Computed values

compound & symmetry & case & method & result & experimental value \\
\hline
strontium peroxide (SrO2) & Pa-3, no. 205 & - & LMBJ & theoretical electronic band gap 5.81 eV & - \\
tungsten oxytetrachloride (WOCl4) & I4, no. 79 & - & revPBE & atomic volume 51.6 Å3/atom & volume 23.94 Å³/atom (diffraction) \\
KCu4S3 & P4/mmm, no. 123 & - & r²SCAN & centroid of the K-projected phonon DOS 106 cm^-1; centroid of the Cu-projected phonon DOS 101 cm^-1; centroid of the S-projected phonon DOS 231 cm^-1 & - \\
NbWMn4 & P-3m1 & - & r²SCAN & distance between nearest manganese atoms 2.39 Å; distance between the nearest tungsten and manganese atoms 2.82 Å; distance between the nearest niobium and manganese atoms 2.85 Å & - \\
H2Cd2O3 & P-3m1, no. 164 & - & BEEF-vdW & lowest zone-center optical phonon frequency (negative if imaginary) 63.48 cm^-1 & - \\
V2Ni2GeSi & P4mm, no. 99 & - & GGA-PBEsol & lowest zone-center optical phonon frequency (negative if imaginary) 129.8 cm^-1; phonon-limited in-plane resistivity ρ_ab at 300 K 51.73 μΩ-cm; phonon-limited electrical resistivity ρ_c at 300 K 19.75 μΩ-cm; electron-phonon mass enhancement parameter λ 0.299; electronic mean free path at T = 300 K 3.439 nm & - \\
ScZr5N4 & C2/m, no. 12 & (001) slab, terminated by half a layer of Zr, with Zr and N beneath & r²SCAN & surface energy γ 2.13 J m-2 & - \\
La6RuAu2O & P21/c & - & r²SCAN & mean net atomic charge of La from Bader analysis 1.19 e; mean net atomic charge of Ru from Bader analysis -1.77 e; mean net atomic charge of Au from Bader analysis -1.96 e; mean net atomic charge of O from Bader analysis -1.47 e & - \\
HfTi2NbN4 & P4mm, no. 99 & neutral V_{Ti} (site 1 of 2), 32-atom supercell, referenced to the pure elements & PET-OMat-S (machine-learned potential) & E_form 2.44 eV & - \\
Cs2Zn3Te4 & Ibam, no. 72 & - & HSE & theoretical electronic band gap 2.63 eV & - \\
PbLa2Se4 & I-42d, no. 122 & - & G₀W₀@r2SCAN (with r2SCAN's spin-orbit coupling added) & theoretical G0W0+SOC direct band gap 2.24 eV; theoretical energy of the minimum direct gap above E_g in G₀W₀ with SO coupling 0.00 eV & - \\
YAgW2O8 & C2/m, no. 12 & temp. 300 K & r²SCAN & κ_L ∥ a (within one 100 nm grain) 1.2 W/(m·K); κ_L along b in a single 100 nm grain 1.1 W/(m·K); grain-interior phonon thermal conductivity parallel to c at 100 nm grain size 1.2 W/(m·K) & - \\